Compound & Symmetry & Functional & Result & observed \\
\hline
MnTi2(PO4)3 & #167 & HSE06 & highest Mn on-site moment magnitude within atom-centered spheres 4.37 μB; highest Ti on-site moment magnitude within atom-centered spheres 0.36 μB & - \\
MnGeF6 & #148 & HSE06 & highest Mn on-site moment magnitude within atom-centered spheres 4.30 μB & - \\
Ni(CH3O2N2)2·2H2O & #15 & HSE06 & highest Ni on-site moment magnitude within atom-centered spheres 1.71 μB & - \\
strontium manganese oxide (Sr2Mn2O5) & #65 & HSE06 & highest Mn on-site moment magnitude within atom-centered spheres 3.14 μB & Sr2Mn2O5 (Pbam): ordered moment = 3.44 μB (for Mn, at 20 K, by neutron diffraction, on a powder) \\
cesium cobalt ruthenium oxide (CsCoRu2O8) & #148 & HSE06 & highest Co on-site moment magnitude within atom-centered spheres 2.58 μB; highest Ru on-site moment magnitude within atom-centered spheres 0.60 μB; highest O on-site moment magnitude within atom-centered spheres 0.16 μB & - \\
SrCaMnRuO6 & #4 & HSE06 & highest Mn on-site moment magnitude within atom-centered spheres 3.23 μB; highest Ru on-site moment magnitude within atom-centered spheres 1.54 μB; highest O on-site moment magnitude within atom-centered spheres 0.12 μB & - \\
barium iron iridium oxide (Ba4FeIr2O10) & #36 & HSE06 & highest Fe on-site moment magnitude within atom-centered spheres 3.78 μB; highest Ir on-site moment magnitude within atom-centered spheres 0.49 μB; highest O on-site moment magnitude within atom-centered spheres 0.26 μB & - \\
cesium thallium tungsten chloride (Cs2TlWCl6) & #225 & HSE06 & highest W on-site moment magnitude within atom-centered spheres 1.85 μB & - \\
WF5 & C2/c & HSE06 & highest W on-site moment magnitude within atom-centered spheres 0.41 μB & - \\
rubidium potassium uranium bromide (Rb2KUBr6) & #12 & HSE06 & highest U on-site moment magnitude within atom-centered spheres 2.78 μB & - \\
lithium nickel chloride (Li5NiCl8) & #65 & HSE06 & highest Ni on-site moment magnitude within atom-centered spheres 1.07 μB & - \\
sodium cerium copper chloride (NaCeCuCl6) & #15 & HSE06 & highest Ce on-site moment magnitude within atom-centered spheres 0.97 μB; highest Cu on-site moment magnitude within atom-centered spheres 0.70 μB & - \\